{"formula": "Sr4Fe4O11", "sg": "Cmmm", "case": "(021) surface, ending in O over Fe4O5, from the bulk band edges", "xc": "hybrid DFT (HSE06)", "VBM depth below vacuum [eV]": 6.66}
{"formula": "Ba5Ga5Pb", "sg": "P-6m2", "xc": "DFT (r2SCAN)", "450 nm reflectance [%]": 50, "550 nm reflectance [%]": 50, "633 nm reflectance [%]": 52, "650 nm reflectance [%]": 52}
{"formula": "tetrabasic lead sulfate (Pb5O4(SO4))", "case": "V_{O}, 4e (0.14, 0.67, 0.21)", "xc": "r2SCAN with HSE06 band edges", "remark": "further charges may be stable", "zero-phonon line (ZPL) for hole capture at q = 0 [eV]": 2.10, "d_FC (hole capture, initial charge state 0) [eV]": 0.67, "mean energy of the phonons coupled to hole capture by a centre of charge 0 [meV]": 36, "classical activation energy for non-radiative capture of a hole by the defect with charge 0 [eV]": 0.76, "peak emission energy E_em for hole capture at charge 0 (if radiative) [eV]": 1.43, "full width at half maximum of the emission band at 300 K for hole capture at charge 0 [eV]": 0.47}
{"formula": "AgIn3P2Se2", "sg": "P-4m2", "xc": "r2SCAN+SOC", "remark": "The undoped crystal's own electrons and holes change the coefficient by 10 μV/K or more up to 10¹⁸ per cm³ at 600 K and up to 10¹⁹ at 900 K, and the second set's often at heavier doping and lower temperature too. Those values, of which some even have their sign reversed, hang on the gap, and on giving electrons and holes the same relaxation time. r2SCAN usually makes a gap too narrow. HSE06 gives these bands a gap of 0.92 eV", "undoped Seebeck coefficient at 300 K in the density-of-states scattering model [μV/K]": -709, "undoped Seebeck coefficient at 600 K in the density-of-states scattering model [μV/K]": -321, "undoped Seebeck coefficient at 900 K in the density-of-states scattering model [μV/K]": -198}
{"formula": "Sn6SiGe3", "sg": "Imm2", "case": "under 1 GPa", "xc": "DFT-PBEsol", "volume per atom [A^3/atom]": 28.9}
{"formula": "Ti2IrTe6", "sg": "C2/m", "xc": "r2SCAN+rVV10", "volume per atom [A^3/atom]": 27.1}
{"formula": "CdBeTe2", "sg": "Pna2_1", "case": "600 K", "xc": "r2SCAN+rVV10", "phonon frequency below which 50% of the heat is carried [cm^-1]": 27, "phonon frequency below which 90% of the heat is carried [cm^-1]": 89}
{"formula": "covellite CuS", "sg": "P6_3/mmc", "xc": "DFT (r2SCAN)", "imaginary part of the interband dielectric function at 0.5 eV": 11, "imaginary part of the interband dielectric function at 0.75 eV": 3.2, "imaginary part of the interband dielectric function at 1 eV": 3.7, "imaginary part of the interband dielectric function at 1.25 eV": 2.9, "imaginary part of the interband dielectric function at 1.5 eV": 2.8, "imaginary part of the interband dielectric function at 2 eV": 1.5}
{"formula": "Zr3Pd4Zn4", "sg": "Immm", "xc": "DFT (r2SCAN)", "imaginary part of the interband dielectric function at 3 eV": 12, "imaginary part of the interband dielectric function at 5 eV": 9.2}
{"formula": "CsNaHgSe", "sg": "P4/nmm", "xc": "r2SCAN+rVV10", "⟨q_Bader⟩(Cs) [e]": 0.73, "⟨q_Bader⟩(Na) [e]": 0.81, "⟨q_Bader⟩(Hg) [e]": -0.04, "⟨q_Bader⟩(Se) [e]": -1.50}
{"formula": "Cu3Sn", "sg": "Pm-3m", "case": "(111) surface, 11.0 Å film", "xc": "hybrid DFT (HSE06)", "calculated energy band gap [eV]": 0.00, "experiment": "bulk Cu3Sn (Cmcm): band gap = 0 eV (metallic, no gap)"}
{"formula": "1L-PbI2 supported on ZrN (100)", "xc": "r2SCAN+rVV10", "remark": "the sheet didn't stay whole", "rigid work of separation [J m-2]": 1.795, "equilibrium interlayer distance d_eq [Å]": 2.976, "contact work function [eV]": 2.232, "vacuum level (VL) shift due to the added sheet [eV]": 2.867}